First-principles data

WAlO4 in C2/m, +0.5% biaxial strain in the (010) plane; PBEsol; volume per atom 10.0 Å3/atom [measured: unstrained WAlO4 (C2/m): volume 9.78 Å³/atom (diffraction)]
C8H16N2O8S2 in P-1; PET-MAD-S 1.6+D3(BJ) (machine-learned potential); volume per atom 8.9 Å3/atom [measured: volume 9.32 Å³/atom (295 K, diffraction)]
paraelectric SrBi2Ta2O9 in I4/mmm; GW (G0W0 from r²SCAN); calculated VBM–CBM gap 3.72 eV [measured: SrBi2Ta2O9 (Cmc21): band gap 3.94 eV (photoconductivity)]
Be2 P2 Se1 Sn1 in I-4m2, temperature: 300, grain: 20; r2SCAN; c-axis lattice thermal conductivity at 300 K from the Boltzmann transport equation with r2SCAN 17.76 W/m-K
Ni2 P1 Si1 in Pmmn; r2SCAN; real permittivity ε′ at 633 nm -3.6; imaginary part of the dielectric function at 633 nm 14
As1 Ba1 Ge1 Rh2 in I4mm; r2SCAN; ωp 3.41 eV; Fermi velocity vF (rms) 4.61 ×10⁵ m/s; figure of merit ρ0λ 21.0 ×10⁻¹⁶ Ω m²; smallest principal plasma frequency 2.56 eV; Drude plasma energy (maximum over directions) 3.76 eV; product of resistivity and electron mean free path along the most favourable axis 17.7 ×10⁻¹⁶ Ω m²
Ba3YB9O18 in P63/m; r2SCAN; B0 58 GPa
Ba4 O12 Ti3 Zr1 in R-3m; r2SCAN (remark: has imaginary modes); lowest phonon frequency ω_min (imaginary shown as negative) -21 cm^-1; phonon cutoff frequency 833 cm^-1
Ga1 O6 Ta1 Ti1 in P42nm; r2SCAN; first-order pressure coefficient of the electronic gap 6.9 meV/GPa; calculated ∂Eg/∂(ln V) -1.60 eV; calculated direct band gap deformation potential ∂Eg,dir/∂ln V -1.60 eV; bulk modulus of elasticity 232 GPa
ordered Ba0.75Sr0.25 in P2/m; r2SCAN; D_calc 3.26 g/cc
Mg2 S2 Se1 Zn1(1 0 0) surface in Cmc21, slab thickness = 6.0 Å; LDA; CBM depth below vacuum 3.35 eV
beta-LiAlH4; r²SCAN+rVV10; energy above the ground-state hull 35 meV per atom; cohesive energy per atom 2.65 eV per atom; D_calc 1.20 g/cc [measured: LiAlH4 (P21/c): cohesive energy 1472.7 kJ/mol (298 K), density 0.92 g/cm³]